Calculated properties

Q: What does r2SCAN with HSE06 band edges give for hydrogen at an interstitial site (Hᵢ) in monoclinic Zn₃O₉S₂ [P2₁/m, #11] (in the growth that favours it most)?
A: The formation energy with Fermi level in mid gap is 1.06 eV.

Task: estimate the evGW0@r2SCAN result for Ba3Hf2O7 [I4/mmm] (-0.75% biaxial strain in the (100) plane).
Answer: theoretical smallest direct gap 5.205 eV

Task: estimate the r2SCAN meta-GGA result for rhombohedral AlGa₄As₃Sb₂ [R3m, #160] (-2.4% biaxial strain in the (10-10) plane).
Answer: lattice constant c 49.48 Å, density 5.280 g/cm³, mean distance to the nearest neighbour 2.468 Å, shortest distance from Sb to its first shell of neighbours 2.558 Å, longest distance from Sb to its first shell of neighbours 2.609 Å and strain normal to the (10-10) plane 1.562 %

Task: estimate the rev-vdW-DF2 result for rhombohedral Ni₃S₂.
Answer: formation energy -0.42 eV per atom
In the lab, it shows a formation enthalpy of -216.3 kJ/mol, or -0.4484 eV/atom (heazlewoodite, 298.15 K).

Q: What does HSE06 hybrid DFT give for MgY2CrB [P4/mmm]?
A: The density of states within about 0.4 eV of the Fermi level is 0.566 states/eV per atom, the spin polarisation near the Fermi level is -56.33 %, the shear modulus (Hill average) is 35.95 GPa, the Young's modulus (Hill average) is 90.76 GPa, the elastic constant C11 is 145.8 GPa and the elastic constant C12 is 20.69 GPa.

Q: What does MS2 give for tetragonal InZnAu₄Ca [I4̄m2, #119]?
A: The density is 12.62 g/cm³ and the states at Fermi level is 0.36 per eV per atom.

Q: What does HSE06 hybrid DFT give for trigonal AgLaCaF₆ [P3, #143]?
A: The theoretical least direct gap is 5.65 eV.

Q: What does r2SCAN+rVV10 shifted to the HSE06 gap give for rhombohedral Ag₂TlSbCl₆ [R3̄, #148]?
A: The refractive index at 589 nm (across c) is 2.23 and the refractive index at 589 nm (along c) is 2.27.

Q: What does r2SCAN meta-GGA give for Ta2Mn3Ir [R-3m] (remark: With all its spins parallel, the crystal lies 63 meV per spin above this order in r2SCAN, which is far less than in the model. So its spins don't follow the model, and none of these values can be relied on)?
A: The mean spins with what they induce (Mn) is 2.63 μB.

Q: What does r2SCAN meta-GGA give for rhombohedral ZnHg₃CdS₅ [R3m, #160]?
A: The lowest optical phonon at the zone centre (negative if imaginary) is 18.39 cm⁻¹, the mean lattice thermal conductivity at 300 K is 0.813 W/(m K), the lattice thermal conductivity across the c axis at 300 K is 0.955 W/(m K) and the mean lattice thermal conductivity at 300 K with a single isotope of each element is 0.818 W/(m K).

Task: estimate the DD-r2SCANH with spin-orbit coupling result for tetragonal ZnMg₄O₅ [I4/m, #87].
Answer: excess of the least direct gap over the band gap by DD-r2SCANH 0.49 eV

Q: What does r2SCAN+rVV10 give for a-Al-Si-O-N (cation ratio Al:Si = 50:50, N/(N+O) = 0.06) (remark: a learned potential made the glass)?
A: The mean Born charge (Al) is 2.72 e, the mean Born charge (N) is -2.04 e, the mean Born charge (O) is -1.72 e and the mean Born charge (Si) is 3.19 e.

Q: What does AM05 give for monoclinic Al₄AsSb₃ [Pc, #7]?
A: The theoretical band gap is 1.02 eV.

Task: estimate the PBEsol+DMFT result for cubic GaCr₃ [Fm3̄m, #225].
Answer: largest lasting moment of a d shell in the paramagnet 0.950 μB, largest instantaneous moment of a d shell 2.293 μB and mass enhancement of the quasiparticles 1.960

Task: estimate the DFT (PBEsol) result for tetragonal WNiSr₂O₆ (remark: doubtful).
Answer: mean electron effective mass 0.70 electron masses

Q: What does r2SCAN+rVV10 give for monoclinic TcAg₂NaF₈ [P2/m, #10]?
A: The mean Bader charge (Na) is 0.91 e, the mean Bader charge (Ag) is 1.05 e, the mean Bader charge (Tc) is 2.42 e and the mean Bader charge (F) is -0.68 e.

Task: estimate the r2SCAN meta-GGA result for cubic ReTbBa₂O₆ [Fm3̄m, #225].
Answer: states at the Fermi level 0.41 per eV per atom

Q: What does MS0 give for tetragonal Rh₃Co₃Mn₂Ti₈ [I4/mmm, #139]?
A: The density of states within about 0.4 eV of the Fermi level is 0.524 states/eV per atom, the spin polarisation near the Fermi level is 34.79 % and the largest spin moment on one atom is 1.506 μB.

Task: estimate the r2SCAN+rVV10 result for the (001) face of monoclinic In₂Ag₂TeS₃ [C2, #5] (terminated by S over In and, on the other side, terminated by Ag over Te).
Answer: mean surface energy 0.47 J/m² and mean tensile surface stress averaged over directions 0.3 N/m

Q: What does MACE-MPA-0 (machine-learned potential) give for cubic GaNiPdTi [F4̄3m, #216]?
A: The formation energy is -0.56 eV per atom.

Q: What does r2SCAN+U shifted to the HSE06 gap give for monoclinic FeSbF₄ [C2/m, #12]?
A: The direct absorption at 589 nm is 2.4 per μm.

Q: What does Stillinger-Weber (force field) give for trigonal ZnS [P3m1, #156]?
A: The lowest optical phonon at the zone centre (negative if imaginary) is 23.79 cm⁻¹.

Q: What does r2SCAN+rVV10 give for trigonal Nb₃SeBr₇ [P3m1, #156]?
A: The highest phonon frequency is 334 cm-1, the highest longitudinal phonon frequency at gamma is 333 cm-1, the mean phonon frequency is 159 cm-1, the Debye temperature of the mean phonon frequency is 304 K, the widest phonon gap is 31 cm-1 and the zero point energy is 29.5 meV/atom.

Task: estimate the AM05 result for tetragonal Pt₄Fe₂WMo [P4/mmm, #123] (1 + 1 superlattice).
Answer: net magnetic moment 0.83 μB per atom

Task: estimate the r2SCAN+rVV10 result for olivine-type CaYGaO4 [Pnma].
Answer: net magnetic moment 0.00 μB per atom

Q: What does r2SCAN+rVV10 give for trigonal CeH₂P₂O₆ [P3̄m1, #164]?
A: The electrons per atom (filled shells, P 3p) is 1.4, the band centre from the valence band top (filled shells, P 3p) is -4.95 eV, the electrons per atom (filled shells, O 2p) is 4.9 and the band centre from the valence band top (filled shells, O 2p) is -2.38 eV.

Task: estimate the r2SCAN + SOC result for electrons in Bi10Mo3O24 [C2].
Answer: Seebeck coefficient at 600 K (doping 1e+18 per cm³) -715 μV/K, Seebeck coefficient at 600 K (doping 1e+19 per cm³) -517 μV/K, Seebeck coefficient at 600 K (doping 1e+20 per cm³) -319 μV/K and Seebeck coefficient at 600 K (doping 1e+21 per cm³) -124 μV/K

Task: estimate the r2SCAN meta-GGA result for cubic MnCrNbTa [F4̄3m, #216].
Answer: unscreened plasma energy of free electrons 5.55 eV, lowest plasmon 11.18 eV, sunlight absorbed by an opaque piece 40 %, daylight through a 10 nm film 13 % and mean interband ε2 from 800 to 2500 nm 24

Q: What does r2SCAN meta-GGA give for anti-ThCr2Si2-type BiLa₂O₂?
A: The lattice constant a is 4.074 Å, the lattice constant c is 14.22 Å, the density is 7.301 g/cm³ and the mean distance to the nearest neighbour is 2.639 Å.
In experiments on it, a = 4.084 Å (powder).

Task: estimate the HSE06 hybrid DFT result for trigonal NpAg₂Cs₃Br₉ [P3̄m1, #164].
Answer: theoretical least direct gap 1.32 eV

Q: What does rMS-RPBEl give for Co4Pt5Zn [P4/mmm]?
A: The density of states within about 0.2 eV of the Fermi level is 0.710 states/eV per atom, the spin polarisation near the Fermi level is -52.60 % and the largest spin moment on one atom is 2.052 μB.

Q: What does r2SCAN meta-GGA give for trigonal Ga₃Sr₃Ge₂SbO₁₄ [P321, #150] (at 600 K)?
A: The frequency below which heat is carried (50%) is 60 cm-1 and the frequency below which heat is carried (90%) is 319 cm-1.